Calculated properties

| formula | space group | system | theory | remark | result | lab value |
|---|---|---|---|---|---|---|
| GeSe₃Si | C2/m, No. 12 | As at the Ge position, in the growth that favours it most | r²SCAN+rVV10 with HSE06 band edges | - | E_form at the VBM (q = +1) 0.32 eV; E_form at the VBM (q = -1) 1.85 eV | - |
| Pd3Se4 | R-3m | - | r²SCAN+rVV10 | - | enthalpy of formation -0.29 eV/atom | - |
| Cu₂IrLa₈ | C2/m, No. 12 | - | DFT (r2SCAN) | - | bare conduction-electron plasma energy Ep 2.52 eV; smallest eigenvalue of the unscreened plasma frequency tensor 2.23 eV; position of the lowest plasmon resonance 10.80 eV; −ε′/ε″ (633 nm) 0.44; total solar absorptance of an opaque surface 36 %; visible transmittance T_vis at a film thickness of 10 nm 23 % | - |
| H₆IrK₂Na | Fm3̄m, No. 225 | - | r²SCAN shifted to the HSE06 gap+SOC | - | RI (long-wavelength limit) 1.83; high-frequency dielectric constant 3.34; index of refraction at 589 nm 1.87; V-number 27; photon energy at which the direct absorption coefficient reaches 1 μm⁻¹ 4.82 eV; calculated absorption edge offset above Eg 1.26 eV | - |
| CaGa₂Se₄ | P4̄2m, No. 111 | - | PBEsol+D3(BJ) | - | lowest Γ-point phonon frequency excluding acoustic modes (imaginary reported as negative) 52.49 1/cm | - |
| ZnCo2Se4 | Fd-3m | - | r²SCAN+SOC | The undoped crystal's own electrons and holes change the coefficient by 10 μV/K or more up to 10¹⁸ per cm³ at 300 K, up to 10²⁰ at 600 K and up to 10²⁰ at 900 K, and the second set's often at heavier doping and lower temperature too. Those values, of which some even have their sign reversed, hang on the gap, and on giving electrons and holes the same relaxation time. r2SCAN usually makes a gap too narrow. HSE06 gives these bands a gap of 0.91 eV | electrical conductivity per relaxation time σ/τ of the undoped material at room temperature 0.0073 ×10¹⁸ per Ω m s; electrical conductivity per relaxation time σ/τ of the undoped material at 600 K 0.52 ×10¹⁸ per Ω m s; electrical conductivity per relaxation time σ/τ of the undoped material at 900 K 2.7 ×10¹⁸ per Ω m s | - |
| AgAlSiTe₄ | I4̄, No. 82 | - | PET-OMAD-S (machine-learned potential) | - | V/N 29.6 A^3/atom | - |
| ordered Mg₀.₅Zn₀.₅O | P3m1, No. 156 | - | hybrid DFT (HSE06) | - | calculated VBM–CBM gap 3.53 eV | Mg0.5Zn0.5O (alloy, P63mc): band gap = 4.5 eV (film) |